Crystal	Symmetry	System	Method	Remark	Result	measured
Li$_{2}$SrYF$_{8}$	I$\bar{4}$	-	DFT-r2SCAN	-	minimum lithium–fluorine bond distance d$_{min}$ 1.87 Å; minimum yttrium–fluorine bond distance d$_{min}$ 2.25 Å; minimum strontium–fluorine bond distance d$_{min}$ 2.47 Å	-
Hf$_{4}$TiVN$_{4}$	Cm	-	DFT-HSE06	-	mean atomic volume 12.7 Å³ per atom	-
LaAg$_{2}$Ga$_{2}$	I4/mmm	-	PBEsol+U+SOC	-	theoretical VBM–CBM gap 0.00 eV	-
MnAsSe	P2$_{1}$/c	-	DFT-r2SCAN	-	d(log moment)/d(log volume) 0.48; bulk modulus −V(∂P/∂V) 67.2 GPa	-
MoRh$_{2}$Pd	Pmmn	-	DFT-r2SCAN	-	unscreened free-carrier plasma energy ħω_p 3.95 eV; minimum Drude plasma frequency over polarization directions 3.08 eV; first (lowest) plasmon energy 9.72 eV; solar-weighted absorptance of an optically thick sample 33 %; visible light transmittance of a 10 nm film 7 %; spectral width of the hyperbolic regime 0.00 eV	-
GaAl$_{2}$P$_{3}$	Cc	-	r2SCAN+SOC	-	σ/τ in the direction of maximum conductivity at zero doping and T = 900 K 0.00010 ×10¹⁸ per Ω m s; second-highest principal conductivity over scattering time at 900 K without doping 9.7e-05 ×10¹⁸ per Ω m s; undoped conductivity-to-relaxation-time ratio in the third most conductive principal direction at 900 K 9.6e-05 ×10¹⁸ per Ω m s	-
rutile GeO$_{2}$	-	arsenic–vacancy complex (As$_{Ge}$–v$_{Ge}$)	DFT-r2SCAN	As_Ge–v_Ge(+1) can rearrange into a lower defect; the host may rearrange around As_Ge–v_Ge(+1); the host may rearrange around As_Ge–v_Ge(0); As_Ge–v_Ge can rearrange into a lower defect	(+/0) thermodynamic transition level above the valence band edge 0.28 eV	-
BeO	Pm$\bar{3}$n	at 15 GPa	DFT-r2SCAN	-	lowest zone-centre optic mode frequency (negative when imaginary) 319.4 cm^-1; lattice thermal conductivity (κ$_{xx}$ + κ$_{yy}$ + κ$_{zz}$)/3 at 300 K 71.06 W m⁻¹ K⁻¹; direction-averaged lattice contribution to the thermal conductivity at 300 K with every element isotopically pure 71.23 W m⁻¹ K⁻¹	BeO (P63mc) at ambient pressure: thermal conductivity 370 W/(m K) (300 K)
K$_{2}$In$_{3}$	I4/mmm	-	DFT-r2SCAN	-	closest In–In contact distance 2.79 Å; closest K–K contact distance 3.32 Å; minimum potassium–indium bond distance d$_{min}$ 3.64 Å	-
Ba$_{2}$NiTeO$_{6}$	R$\bar{3}$m	-	DFT-HSE06	-	theoretical minimum direct energy gap 4.31 eV; theoretical band gap in the presence of spin-orbit coupling 4.30 eV	-
L12 Ni$_{3}$Cu(111) slab	-	-	DFT-r2SCAN	-	surface energy per unit area 1.98 J/m2	-
SrMgGa$_{4}$	P$\bar{6}$m2	-	HISS	-	lowest zone-centre optic mode frequency (negative when imaginary) 84.82 cm^-1	-